Calculated properties

MgO12Re2Sr4 [R-3m] was studied in hybrid DFT (HSE06), where its calculated minimum direct band gap equals 3.26 eV, its calculated Eg^SOC equals 3.17 eV and its calculated lowest direct bandgap including spin-orbit interaction equals 3.22 eV.
FeSe5Th2 [C2/c] was studied in DFT (r2SCAN), where its average spin moment per Fe atom including induced moments equals 3.83 Bohr magnetons.
Within r2SCAN+rVV10, Co2Ga2Rh [I4/mmm] is found to have a ΔEf of -0.34 eV/atom.
Within DFT (r2SCAN), GdLa3N4 [P1] is found to have an effective valence band density of states (300 K) of 2.5e+19 cm^-3, an energy separation to the next valence band of the same spin of 0.03 eV and a separation of the valence-band edges of the two spin channels of 0.02 eV.
Within DFT (r2SCAN), Ca2O10Si2TiZr [P-1] is found to have an electric field gradient Vzz at Si of -1.31 ×10²¹ V/m² and an EFG asymmetry (Si) of 0.87.
A C_N center (site 2 of 8) in Hf2N8Ti5Zr [R3m] (doped with 4.17% carbon) was studied in hybrid DFT (HSE06), where its electronic density of states near the Fermi level (within about 0.4 eV) equals 0.295 states/eV per atom.
Pd9ScZn2 [P4/mmm] was studied in DFT (r2SCAN), where its mean Bader atomic volume of scandium equals 9.7 Å3, its mean Bader atomic volume of palladium equals 16.3 Å3 and its mean Bader atomic volume of zinc equals 11.3 Å3.
ordered PdGa0.25Al0.75 [R-3m] was studied in DFT (r2SCAN), where its mean Bader atomic volume of palladium equals 20.5 Å3, its mean Bader atomic volume of gallium equals 12.3 Å3 and its mean Bader atomic volume of aluminum equals 6.6 Å3.
Cr3SiZr2 [Cmcm] was studied in r2SCAN + spin-orbit coupling, where its magneto-crystalline anisotropy energy density K_MCA equals 0.22 MJ/m³, its magnetocrystalline anisotropy energy equals 0.045 meV per magnetic atom, its anisotropy field equals 1.9 T, its magnetic hardness parameter √(K/(μ₀M_s²)) equals 1.77, its BH_max limit equals 18 kJ/m³ and its spin contribution to the magnetization equals 0.30 T.
Within DFT (r2SCAN), H3O6P2Rb [P-1] (temperature: 300 K) is found to have a κL along a in a single 100 nm grain of 1.0 W/(m K), a lattice contribution to the thermal conductivity along b within one grain of size 100 nm of 1.3 W/(m K) and a c-axis lattice thermal conductivity of a single 100 nm grain of 0.72 W/(m K).
ferberite (FeWO4) [P2/c] was studied in r2SCAN+D3 (remark: D3 may have made this false), where its spin magnetic moment μS on the iron atom equals 3.37 Bohr magnetons. Experimentally, it has an ordered moment of 4.75 μB (for Fe, at 30 K, by neutron diffraction, on a powder).
the cubic magnesium oxide (100)/tetragonal K2HgO2(001) interface was studied in r2SCAN+rVV10 with HSE06 band edges, where its valence band offset Ev(MgO) − Ev(K2HgO2) equals -1.15 eV and its conduction band offset Ec(MgO) − Ec(K2HgO2) equals 2.26 eV.
zirconia with a crystalline Ti3NbC4 overlayer, with 2 O/nm² at the interface was studied in DFT (r2SCAN) (remark: a learned potential made the glass), where its Φm of the separated electrode equals 4.750 eV and its W_sep (unrelaxed) equals 3.851 J/m².
Within DFT (r2SCAN), AuFe4Nb [F-43m] is found to have a Nb magnetic moment of -1.09 Bohr magnetons and a Fe magnetic moment of 2.61 Bohr magnetons.
Within a dielectric-dependent hybrid + spin-orbit coupling, the yttrium indium oxide/barium titanate heterojunction, pseudomorphic on LaScO3(001) (remark: this method failed a lab check: barrier for electrons) is found to have a conduction band offset Ec(BaTiO3) − Ec(YInO3) of -1.484 eV.
PdCu3Al2 [C2/m] was studied in DFT (r2SCAN), where its electric field gradient Vzz at Pd equals -3.65 ×10²¹ V/m², its EFG asymmetry (Pd) equals 0.89, its absolute value of eQV_zz/h at the palladium nucleus equals 58.2 MHz and its highest zero-field quadrupole resonance frequency of the Pd nuclei equals 15.7 MHz.
CsP2S3ScSe4 [C2] was studied in hybrid DFT (HSE06), where its calculated minimum direct band gap equals 2.50 eV and its calculated Eg^SOC equals 2.43 eV.
ScTiCu4ZnAl [P4/mmm] was studied in DFT (r2SCAN), where its unscreened intraband plasma energy equals 4.16 eV, its lowest plasmon frequency equals 14.75 eV, its −Re(ε)/Im(ε) at a wavelength of 633 nm equals 0.14, its solar absorptance αs (opaque) equals 46 %, its luminous transmittance of a 10 nm thick film equals 39 % and its hyperbolic bandwidth equals 0.00 eV.
CuPrSn [P6_3/mmc] was studied in DFT (r2SCAN), where its reflectance at 450 nm equals 35 %, its reflectance at 550 nm equals 37 %, its reflectance at 633 nm equals 45 % and its reflectance at 650 nm equals 47 %.
Within DFT (r2SCAN), F6KNpRb [P-31c] is found to have a convex hull distance ΔE_hull of 67 meV/atom, an energy of cohesion of 4.83 eV/atom, a density ρ of 3.99 g/cc and a ΔHf (incl. SOC) of -3.577 eV/atom.
Within hybrid DFT (HSE06), La3Ni2O7 [Cmcm] is found to have a ΔEf of -2.70 eV/atom.
An As_O center in tetragonal O2Zr was studied in r2SCAN with HSE06 band edges (remark: further charges may be stable), where its (+/-) CTL above the VBM equals 3.62 eV and its (+/-) CTL below the CBM equals 2.08 eV.
B2CGdNi2 [I4/mmm] was studied in DFT (r2SCAN), where its partial DOS of Gd 5d states at EF per eV and Gd atom equals 0.46, its partial DOS of Gd 4f states at EF per eV and Gd atom equals 0.042, its partial DOS of Ni 3d states at EF per eV and Ni atom equals 0.57, its partial DOS of B 2p states at EF per eV and B atom equals 0.21 and its partial DOS of C 2p states at EF per eV and C atom equals 0.091.
Cs2Pb2SeTe2 [C2/m] was studied in r2SCAN+rVV10, where its electron effective mass along a equals 0.41 m_0, its electron effective mass perpendicular to the ab plane equals 0.79 m_0 and its b-axis electron effective mass equals 1.6 m_0.